NaOCN (R3m) was studied in r2SCAN, where its NLO coefficient d_powder equals 0.86 pm/V, its max. d_SHG (all polarizations parallel) equals 1.79 pm/V and its Miller coefficient equals 0.582 pm/V. Within r2SCAN+rVV10, CuInTe2 (I-42d) is found to have an atomic volume of 29.8 Å^3/atom. Experimentally, CuInTe2 (I-42d) has a volume of 29.33 Å³/atom (diffraction). Within r2SCAN, the Pt-Zn compound Pt3Zn (C2/m) is found to have an imaginary part of the interband dielectric function at 3 eV of 12 and an imaginary part of the interband dielectric function at 5 eV of 5.5. Within r2SCAN and HSE06, francisite-type ErCu3O2(SeO3)2Cl is found to have a band center of the strongest IR absorption of 681 1/cm, an I_IR of the strongest band of 1202 km/mol, a total IR intensity of 6369 km/mol and a wavenumber of the highest-lying longitudinal polar phonon of 824 1/cm. the (100) ordered GaP0.8Sb0.2 surface (I-4) (thickness t = 17.6 Å) was studied in HSE06, where its computed lowest direct band-gap energy E_dir equals 1.762 eV. Within r2SCAN+U, the (010) surface of strontium manganese oxide (Sr2Mn2O5) (Pbam) (a half layer of O termination above O and Mn) is found to have a Mn magnetic moment (topmost sites, within atomic spheres) of 3.14 μ_B. A neutral Te vacancy (next to 3 Sb) in a sheet of ScSbSe2Te (30-atom cell) was studied in PBEsol (remark: doubtful), where its CBM depth below vacuum equals 4.44 eV. Within r2SCAN, protactinium cobalt phosphide (PaCo5P2) (Immm) is found to have a closest Co–P contact distance of 2.11 Å and a closest Pa–P contact distance of 2.90 Å. the Sr-In-Ga compound SrInGa (C2/m) was studied in r2SCAN, where its mean Bader atomic volume of strontium equals 20.9 Å3, its mean Bader atomic volume of indium equals 31.4 Å3 and its mean Bader atomic volume of gallium equals 27.6 Å3. barium nickel tantalum oxide (Ba3NiTa2O9) (P-3m1) was studied in r2SCAN+D4, where its computed E_g equals 3.16 eV. C7H8AgN3O4 (P-1) was studied in r2SCAN+SOC, where its spin-splitting energy ΔE (VB) equals 0.00 meV, its spin-splitting parameter α of the valence band equals 0.00 eV Å, its spin splitting Δ_CB equals 0.00 meV and its spin-splitting coefficient α for conduction electrons equals 0.00 eV Å. Within r2SCAN, nickel copper antimonide (NiCuSb2) (P-3m1) is found to have a real part of the dielectric function at 633 nm of -16 and an imaginary part of the relative permittivity at 633 nm of 20. Within r2SCAN+U, sodium copper oxide (Na9Cu7O8) (Amm2) is found to have a formation enthalpy of -1.19 eV atom⁻¹. CoNiV2Sb4 (P-3m1) (+0.75% biaxial strain in the (0001) plane) was studied in PBEsol+DMFT, where its largest persistent d-electron local moment in the paramagnet equals 0.756 μ_B, its maximum short-time (τ = 0) d-shell moment equals 2.147 μ_B and its quasiparticle mass renormalization equals 1.580. Within r2SCAN, Zr3Ti2Ga3 (P63/mcm) is found to have a modulus of elasticity in shear of 75.9 GPa, a modulus of elasticity of 188 GPa, a ν of 0.24, a D_calc of 6.43 g/cc, a bulk modulus B of 117 GPa and a universal anisotropy factor A_U of 0.13. Within r2SCAN, cesium copper iron selenide (CsCuFe2Se4) (Pma2) is found to have a D_calc of 4.31 g/cc and an energy of cohesion of 3.69 eV atom⁻¹. Within r2SCAN, lanthanum rhodium germanide (La2RhGe6) (P-3m1) is found to have a modulus of elasticity in shear of 47.1 GPa, a modulus of elasticity of 119 GPa, a ν of 0.27, a D_calc of 7.49 g/cc, a bulk modulus B of 83.2 GPa and a universal anisotropy factor A_U of 0.27. radium uranium fluoride (Ra2UF8) (C2/m) was studied in r2SCAN+U, where its fully spin-polarised energy range at the top of the valence band equals 2.50 eV and its energy of the other spin channel's band edge above the conduction band minimum equals 0.92 eV. Sn3TeS8 (R-3m) was studied in HSE06+SOC, where its intrinsic S at 600 K equals -257 uV/K and its intrinsic S at 900 K equals -186 uV/K. Within r2SCAN, Gd12Ta3VO28 (C2/m) is found to have a formation enthalpy of -3.56 eV atom⁻¹. silver nickel phosphide (AgNiP) (F-43m) was studied in PBEsol, where its softest optical mode frequency at q = 0 (negative if unstable) equals 152.0 1/cm, its λ equals 0.549 and its electronic MFP λ_e (T = 300 K) equals 4.116 nm. Cu9Mg8Fe3Sb4O27 (P1) was studied in r2SCAN+U, where its atomic volume equals 11.6 Å^3/atom. Within r2SCAN, a self-trapped hole (STH) in Rh2O3(II) (remark: no self-trapped carrier was found) is found to have an energy gain of the trapped state over the delocalized state of 0.00 eV. LaPdAl2Ge (I4mm) was studied in r2SCAN, where its Ge-site V_zz equals -0.76 ×10²¹ V/m², its (V_xx − V_yy)/V_zz at the Ge site equals 0.00, its magnitude of e²qQ/h at the Ge site equals 3.60 MHz and its maximum germanium nuclear quadrupole resonance (NQR) frequency equals 0.599 MHz.